Simulation summary

monoclinic Al1 Co2 Pr2 (space group C2/c, #15)
functional: r2SCAN
⟨V_Bader⟩(Pr): 21.9 Å3
⟨V_Bader⟩(Co): 20.6 Å3
⟨V_Bader⟩(Al): 18.4 Å3

Al(H2PO2)3 (space group C2/c)
functional: r2SCAN
hull distance: 33 meV atom⁻¹
E_coh per atom: 4.27 eV per atom
crystal density: 2.11 g/cm^3

monoclinic ordered Sn0.75Ge0.25Se (space group Cm, #8)
functional: PBEsol
calculated energy gap: 0.70 eV

monoclinic Ni1 O4 V1 (space group C2/m, #12)
functional: r²SCAN+U
remark: without scattering by electrons or spins
BTE-calculated LTC along the a axis at 300 K using r2SCAN+U: 11.83 W m⁻¹ K⁻¹
r2SCAN+U phonon thermal conductivity in the b direction at 300 K from the Boltzmann transport equation: 13.12 W m⁻¹ K⁻¹
phonon thermal conductivity in the c direction at 300 K from the BTE with r2SCAN+U force constants: 6.61 W m⁻¹ K⁻¹
largest principal value of the r2SCAN+U BTE lattice thermal conductivity tensor at 300 K: 13.12 W m⁻¹ K⁻¹
r2SCAN+U BTE mean phonon thermal conductivity at 300 K neglecting phonon-isotope scattering: 10.37 W m⁻¹ K⁻¹

trigonal ordered Ba0.5Ca0.5Fe2O4 (space group P-31m, #162), (10-10) slab, terminated by BaCaO2 over Fe2O3 and, on the other side, terminated by Fe2O3 over Fe2O3
functional: r²SCAN+U
mean surface energy γ: 1.29 J/m²
position of filled surface states above the valence band edge: 0.89 eV
energy of the lowest unoccupied surface state below the CBM: 0.52 eV
mean tensile surface stress τ (in-plane average): 0.4 N/m

monoclinic C6H4N3NaO3S (space group P21/c, #14)
functional: r²SCAN+rVV10 shifted to the HSE06 gap
refractive index n_b at 589 nm: 1.65
refractive index at 589 nm at 43° to the c axis: 1.70
principal refractive index at 589 nm (45° from a): 2.07

tetragonal ordered Ba0.75Sr2.25AlO4F (space group P422, #89), at 300 kelvin
functional: r2SCAN
a-axis lattice thermal conductivity of a single 100 nm grain: 1.8 W m⁻¹ K⁻¹
b-axis κ_ph within one 100 nm crystallite: 1.8 W m⁻¹ K⁻¹
grain-interior phonon thermal conductivity parallel to c at 100 nm grain size: 1.6 W m⁻¹ K⁻¹

C-type Y2O3, nearest-neighbor N_O–H_i pair
functional: HSE06
remark: shallow levels aren't counted
lowest stable charge state: -2 e

triclinic F8 Fe8 Mg3 O32 S8 Ti1 (space group P1, #1)
functional: r²SCAN+U
formation enthalpy: -2.01 eV per atom

monoclinic Ca2 Mn1 Ni2 (space group C2/m, #12)
functional: PBEsol
calculated energy gap: 0.00 eV

tetragonal Fe4 Nb1 (space group I4/mmm, #139)
functional: PET-OMat-S (machine-learned potential)
volume per atom: 12.8 Å3/atom

tetragonal Be1 Cd4 Se5 (space group I-4, #82), point defect V_Be
functional: r²SCAN+rVV10 with HSE06 band edges
remark: further charges may be stable
(2+/0) transition level above the valence band: 0.29 eV
(2+/0) transition level below the conduction band: 1.68 eV
(-/2-) double acceptor level above the valence band: 0.94 eV
(-/2-) double acceptor level below the conduction band: 1.03 eV

SrAg2SnSe2S2 (space group C2)
functional: r²SCAN+rVV10
hull distance: 27 meV atom⁻¹
E_coh per atom: 3.75 eV per atom
crystal density: 5.37 g/cm^3
heat of formation with spin-orbit effects included: -0.831 eV per atom

tetragonal Ag2 Ti1 (space group P4/nmm, #129)
functional: r2SCAN
volume per atom: 17.2 Å3/atom

Y2BiSb (space group R-3m)
functional: r2SCAN
mean E_vac for a set of vacancies: 2.75 eV

tetragonal O6 Sb2 Zn1 (space group P42/mnm, #136), temperature: 300
functional: Boltzmann equation in PET-MAD, on a structure that the potential relaxed and DFT didn't
average κ_L at 300 K (MLIP, BTE): 17.83 W m⁻¹ K⁻¹
lattice thermal conductivity along the most conductive direction at 300 K from the Boltzmann transport equation with a machine-learned potential: 17.95 W m⁻¹ K⁻¹
lattice thermal conductivity along the least conductive direction at 300 K (BTE, machine-learned potential): 17.60 W m⁻¹ K⁻¹
ratio of largest to smallest principal lattice thermal conductivity at 300 K from the phonon Boltzmann equation with a machine-learnt potential: 1.02
average isotopically pure lattice thermal conductivity at 300 K (BTE, machine-learning potential): 18.21 W m⁻¹ K⁻¹
mean frequency-normalised phonon linewidth at 300 K from MLIP-based Boltzmann transport: 1.08 %

orthorhombic Bi1 Ge1 In1 (space group Pnma, #62), keeping the InSnBi lattice
functional: PBEsol
calculated energy gap: 0.00 eV

hexagonal In4 Ir2 Sc3 (space group P-6, #174)
functional: r2SCAN
electron occupation of the 3d subshell per scandium atom: 1.8
mean energy of the filled scandium 3d states measured from the Fermi level: -2.05 eV
electron occupation of the 5d subshell per iridium atom: 8.1
mean energy of the filled iridium 5d states measured from the Fermi level: -2.64 eV
electron occupation of the 5s subshell per indium atom: 1.1
mean energy of the filled indium 5s states measured from the Fermi level: -6.20 eV

trigonal Cl6 Cs1 Na1 Se1 (space group P312, #149)
functional: HSE06
calculated direct band gap: 4.04 eV
calculated band gap in the presence of spin-orbit coupling: 3.79 eV
calculated smallest direct gap including spin–orbit coupling (SOC): 3.88 eV

TaV3Co4Ge4 (space group Cm)
functional: HSE06
calculated energy gap: 0.00 eV

defect stannite ZnIn2Se4 (space group I-42m, #121)
functional: PBEsol
volume per atom: 26.6 Å3/atom
experiment: ZnIn2Se4 (I-4): volume 26.60 Å³/atom (diffraction)

interface between Ag(001) and Ta2Si(101)
functional: r²SCAN+rVV10
interfacial work of separation: 2.49 J/m²
min(W_sep, 2γ_metal): 2.49 J/m²
Young's contact angle: 23 degrees
interface distance d_int: 2.01 angstrom

trigonal Ba4 Mn2 O9 Sr1 (space group P321, #150)
functional: r²SCAN+U shifted to the HSE06 gap
zero-frequency electronic refractive index: 2.08
electronic part of the relative permittivity (ε_el): 4.33
589 nm refractive index: 2.15
Δn (long-wavelength limit): 0.067
birefringence at 589 nm: 0.082
ν_d: 21

Li2BaMnV2O8 (space group P-3)
functional: r²SCAN+U
splitting between the top valence band and the next same-spin band: 0.00 eV

orthorhombic As1 Sc5 Se4 (space group Immm, #71)
functional: r2SCAN
resistivity temperature coefficient α at 300 K: 0.36 % per K
resistivity ρ at T = 77 K: 6.2 micro-ohm cm
lowest 8 nm nanowire resistivity among the three axes at 300 K: 45 micro-ohm cm
current-weighted electron mean free path at 300 K: 3.3 nm
Drude scattering time τ at 300 K: 5.0 fs
electronic thermal conductivity from the Wiedemann–Franz law at 300 K: 20 W m⁻¹ K⁻¹

As2Se3 (space group P-3m1), at 1 GPa
functional: HSE06+D3
volume per atom: 22.5 Å3/atom
experiment: As2Se3 (P21/c) at ambient pressure: volume 25.93 Å³/atom (diffraction)

Ti7MnGe4 (space group C2/m), +1.6% biaxial strain in the (001) plane, other dimensions held
functional: PET-OMAD-S (machine-learned potential)
E(ε) − E(0): 8.366 meV atom⁻¹
average of the two in-plane principal stresses (tension taken as positive): 5.318 GPa

ZrS3 (space group Cmcm)
functional: HSE06
calculated direct band gap: 1.82 eV
calculated band gap in the presence of spin-orbit coupling: 1.82 eV
experiment: ZrS3 (ZrSe3 type, P21/m): smallest direct gap 2.57 eV (single crystal, E perpendicular to b, optical absorption), optical gap 2.2 eV (optical absorption)

Zn2P2S6 (space group C2/m), interstitial H, in the growth that favours it most
functional: r²SCAN+rVV10 with HSE06 band edges
defect formation energy at mid-gap: 1.61 eV

rhombohedral Al5 Ni1 Ti1 (space group R3m, #160)
functional: optB86b-vdW
density of states N(E) averaged over approximately E_F ± 0.4 eV: 0.537 states/eV per atom

trigonal Bi4 Ca1 Mg5 (space group P-3m1, #164)
functional: r²SCAN+rVV10
bulk modulus B_0: 41 GPa

tetragonal Ga1 Mg4 Pt5 (space group P4/mmm, #123)
functional: r2SCAN
modulus of elasticity in shear: 58.9 GPa
E: 156 GPa
Poisson's coefficient ν: 0.32
crystal density: 12.4 g/cm^3
bulk modulus (K): 145 GPa
universal anisotropy index A^U: 0.73